Simulation summary

At the r2SCAN+rVV10 level, tetragonal CsPbClF2 (P4/mbm) shows a mass density of 5.26 g/cm3, a decomposition energy (negative if stable) of 106 meV atom⁻¹ and a crystal binding energy relative to isolated atoms of 3.78 eV/atom. According to r2SCAN, B2 RhBe has a net spin moment of 0.0 μ_B/atom. According to r2SCAN+D4, triclinic P2SeSBr4 (P1) has a mass density of 3.13 g/cm3 and a decomposition energy (negative if stable) of 19 meV atom⁻¹. At the r2SCAN level, L21 Cu2TiAl shows a mass density of 6.27 g/cm3, a decomposition energy (negative if stable) of -21 meV atom⁻¹, a crystal binding energy relative to isolated atoms of 4.35 eV/atom and a N(EF) of 0.40 per eV per atom. At the PBEsol level, trigonal ordered In0.5Al0.5N (P3m1) (+1% equibiaxial strain in (11-20)) (remark: doubtful) shows a mean clamped-ion dielectric constant of 6.532. At the r2SCAN level, Ti2ReC (I4mm) shows an atomic volume of 13 A^3/atom. At the HSE06 level, triclinic PbZnInF7 (P1) shows a calculated smallest direct band-gap energy Eg,dir of 6.10 eV, a mass density of 6.04 g/cm3 and a decomposition energy (negative if stable) of 49 meV atom⁻¹. According to r2SCAN+U, orthorhombic LiMo2O4 (Imma) has a highest magnetic moment on any atom of 1.68 μB, a magnetization of 0.00 T and an energy advantage of parallel spin alignment over the best alternative arrangement of -104 meV per magnetic atom. According to PBEsol, harmonic, rhombohedral La2FeAlO6 (R-3) has a maximum phonon frequency (PBEsol) of 698 cm-1, a most negative phonon frequency (PBEsol, 0 if no imaginary modes) of 0 cm-1 and a lowest zone-centre optic phonon wavenumber calculated with PBEsol (negative when imaginary) of 57 cm-1. At the MS2 level, GaAlSb2 (C222) shows a ΔHf of 0.0 eV/atom. According to PBEsol, diamond (carbon) has a mean clamped-ion dielectric constant of 5.873, an average κL at 300 K of 2359 W/m·K, an isotropic average of the lattice thermal conductivity tensor at 300 K in the absence of isotopic disorder of 3265 W/m·K, a mean long-wavelength refractive index of 2.424 and a double refraction (ne − no) of 0.000. As measured, C (Fd-3m) has an electronic permittivity of 5.66 (diamond), a thermal conductivity of 2000 W/(m K) (diamond, type I) and a refractive index of 2.417 (diamond, average index). As measured, C (graphite, P63/mmc) has a size of the birefringence of 0.5 (single crystal). At the r2SCAN+rVV10 level, norbergite-type Al3BO6 shows a mass density of 3.79 g/cm3, a decomposition energy (negative if stable) of 4 meV atom⁻¹ and a crystal binding energy relative to isolated atoms of 6.65 eV/atom. At the HSE06 level, SrWO4 (P4/nbm) shows a ΔHf of -2.6 eV/atom. Measurements on SrWO4 (I41/a) find a formation enthalpy of -1639 kJ/mol (298 K, Barin's thermochemical tables). At the LDA level, rhombohedral tetraaluminium tricarbide ((0001) plane strained biaxially by -2.4%, remaining dimensions unchanged) shows a calculated smallest direct gap of 1.979 eV. At the r2SCAN+rVV10 level, trigonal CdSi4P4Cl2 (P-3m1) shows a net spin moment of 0.0 μ_B/atom. At the r2SCAN level, cubic V3Co2Si (Fd-3m) shows a ΔHf of -0.3 eV/atom.